DFT results

r²SCAN+rVV10 predicts that CrLaSb3 (Pbcm) has a compression modulus of 67 GPa. When CrLaSb3 (Pbcm) is measured, the bulk modulus is 79.8 GPa (orthorhombic Pbcm, 300 K, synchrotron powder XRD in diamond anvil cell).
r2SCAN gives Ti2CO (P4/mmm) a compression modulus of 258 GPa.
r2SCAN gives Ag3Al4Ba2Mg (P-4m2) a compression modulus of 51 GPa.
r2SCAN gives Ba2Ag2Sn (Immm) a compression modulus of 38 GPa.
r2SCAN predicts that Mn2Co2NiIrGa2 (P-4m2) has a compression modulus of 189 GPa.
r2SCAN gives Au2Pd3Ti2 (C2/m) a compression modulus of 167 GPa.
r2SCAN predicts that NaSmTiO4 (P4/nmm) has a compression modulus of 126 GPa.
PBEsol gives Br6CdNa2Sn (R3) a compression modulus of 24 GPa.
r²SCANh gives B1 CsF a compression modulus of 26 GPa. Experimentally, it has a bulk modulus of 23.5 GPa (rock-salt).
r2SCAN predicts that Al4C5Zr2 (R-3m) has a compression modulus of 193 GPa.
r2SCAN predicts that Sn4YZr6 (R-3m) has a compression modulus of 98 GPa.
r²SCAN+rVV10 predicts that sursassite (Al3H3Mn2O14Si3) has a compression modulus of 150 GPa.
r2SCAN predicts that RhVO4 (P-1) has a compression modulus of 205 GPa.
r2SCAN gives Fe4GaMnO24Sc2Y8 (P21/c) a compression modulus of 187 GPa.
r2SCAN gives Hf2NZr6 (P-3m1) a compression modulus of 112 GPa.
r2SCAN gives Ag6CuF12 (R-3) a compression modulus of 70 GPa.
r2SCAN predicts that Mg2GeO4 (P-3m1) has a compression modulus of 120 GPa. When Mg2GeO4 (Pnma) is measured, the bulk modulus is 124.6 GPa (powder, synchrotron XRD in a diamond-anvil cell).
r2SCAN predicts that Co2GeMn (Fm-3m) has a compression modulus of 213 GPa.
r2SCAN gives FeIr9Ti2 (P4/mmm) a compression modulus of 316 GPa.
r2SCAN gives C3Hg2PbTi6 (P63/mmc) a compression modulus of 138 GPa.
r2SCAN gives Sr2Ir4ZnGa3 (P-4m2) a compression modulus of 123 GPa.
r2SCAN gives AsNi5Ti (P4/mmm) a compression modulus of 187 GPa.
r²SCAN+U predicts that MnFe3V2(PO4)6 (P1) has a compression modulus of 153 GPa.
r2SCAN predicts that MoO6Y2 (P42/mnm) has a compression modulus of 172 GPa.